Computed values

tetragonal LaMg₄Pd₂ (space group P4₂/mnm) | r2SCAN | V/N: 21 A^3/atom
rhombohedral BiScO₃ (space group R3c) | r2SCAN | V/N: 14 A^3/atom; vs measured: BiScO3 (C2): volume 13.73 Å³/atom (diffraction)
cubic ordered Ge₀.₆₂₅Si₀.₃₇₅ (space group P-43m) | r2SCAN | V/N: 22 A^3/atom
tetragonal Ti₅WMn₄ (space group P4/mmm), 12 GPa | PBEsol | V/N: 13 A^3/atom
Ir0.5Pd0.5Ge (space group Pnma), random alloy | r2SCAN | V/N: 16 A^3/atom
trigonal RbFeMo₂O₈ (space group P-3m1) | PBE0 | V/N: 18 A^3/atom
monoclinic Ca₂CoZrO₆ (space group P2₁/c) | r2SCAN+U | V/N: 11 A^3/atom
monoclinic LiIn₂GaI₄ (space group P2/m) | r2SCAN+rVV10 | V/N: 36 A^3/atom
Bi2ThO4Se (space group P4/mmm) | r2SCAN | V/N: 17 A^3/atom
orthorhombic CuSbS (space group Pmn2₁) | PBEsol | V/N: 19 A^3/atom
rhombohedral Cd₃In₂S₆ (space group R3) | r2SCAN+rVV10 | V/N: 26 A^3/atom
monoclinic ordered W₀.₅Mo₀.₅Se₂ (space group Cm) | r2SCAN+D3(BJ) | V/N: 21 A^3/atom
filled skutterudite LaFe₄Sb₁₂ | r2SCAN | V/N: 23 A^3/atom
Ba2Mg3Ag (space group R-3m) | r2SCAN | V/N: 32 A^3/atom
orthorhombic HfVNi₂Ge₂ (space group Pmm2), 2/2 superlattice | PET-OMat-S (machine-learned potential) | V/N: 14 A^3/atom
orthorhombic Ir₃Zn (space group Cmmm) | vdW-DF-cx | V/N: 14 A^3/atom
In2Si2O7 (space group C2/m), -1.5% biaxial strain in the (010) plane | PBEsol | V/N: 12 A^3/atom; vs measured: unstrained In2Si2O7 (C2/m): volume 11.89 Å³/atom (300 K, diffraction)
monoclinic Rb₂SrSnPbSe₄ (space group Cm) | PBEsol | V/N: 33 A^3/atom
As2Se3 (space group C2/m) | MACE-MPA-0+D3(BJ) (machine-learned potential) | V/N: 24 A^3/atom; vs measured: volume 23.13 Å³/atom (diffraction)
orthorhombic ZrCu₇Al₅ (space group Imm2) | r2SCAN | V/N: 14 A^3/atom
Chevrel phase InMo₆Se₈ | r2SCAN | V/N: 22 A^3/atom
Ag4ZnAl7 (space group P-3m1) | r2SCAN | V/N: 16 A^3/atom
monoclinic InGa₅Se₂S₄ (space group Cm) | HSE06+D3 | V/N: 24 A^3/atom
V2Pd9Bi (space group P4/mmm) | r2SCAN | V/N: 16 A^3/atom